At the PET-MAD-S 1.6 (machine-learned potential) level, Ag3TaSe2Te2 in Cmm2, no. 35 (remark: without LO-TO splitting) shows a highest phonon wavenumber at q = 0 (without LO–TO splitting) of 252 1/cm. At the DFT-PBEsol level, CdPb4Te5 in I4/mmm, no. 139 (remark: without LO-TO splitting) shows a highest phonon wavenumber at q = 0 (without LO–TO splitting) of 124 1/cm. At the DFT-PBEsol level, Mg2Hg3OTe4 in R3m, no. 160 (remark: without LO-TO splitting) shows a highest phonon wavenumber at q = 0 (without LO–TO splitting) of 396 1/cm. According to DFT-PBEsol, YSc2InN4 in P2/m, no. 10 (remark: without LO-TO splitting) has a highest phonon wavenumber at q = 0 (without LO–TO splitting) of 610 1/cm. According to DFT-HSE06, Ag2Ga2SeSTe2 in C2, no. 5 (+1% biaxial strain in the (001) plane, other dimensions held) (remark: without LO-TO splitting) has a highest phonon wavenumber at q = 0 (without LO–TO splitting) of 314 1/cm. According to DFT-r2SCAN, Na2HfBr2I4 in C2/m, no. 12 (remark: without LO-TO splitting) has a highest phonon wavenumber at q = 0 (without LO–TO splitting) of 191 1/cm. According to DFT-HSE06, Hf4RhZn in P4/mmm, no. 123 (remark: without LO-TO splitting) has a highest phonon wavenumber at q = 0 (without LO–TO splitting) of 176 1/cm. According to PET-OMat-S (machine-learned potential), α-Li3BN2 (at 5 GPa) (remark: without LO-TO splitting) has a highest phonon wavenumber at q = 0 (without LO–TO splitting) of 1726 1/cm. At the DFT-PBEsol level, pyrargyrite Ag3SbS3 (remark: without LO-TO splitting) shows a highest phonon wavenumber at q = 0 (without LO–TO splitting) of 325 1/cm. As measured, it has a highest zone-centre phonon of 322 cm⁻¹ (powder, 77 K, infrared absorption). At the r2SCAN+rVV10 level, ordered Sb2Se2.625S0.375 in P-1, no. 2 (remark: without LO-TO splitting) shows a highest phonon wavenumber at q = 0 (without LO–TO splitting) of 313 1/cm. At the DFT-r2SCAN level, Ga5N2P3 in Imm2, no. 44 (remark: without LO-TO splitting) shows a highest phonon wavenumber at q = 0 (without LO–TO splitting) of 582 1/cm. According to DFT-r2SCAN, Mg2Ru3In in Cmmm, no. 65 (remark: without LO-TO splitting) has a highest phonon wavenumber at q = 0 (without LO–TO splitting) of 333 1/cm.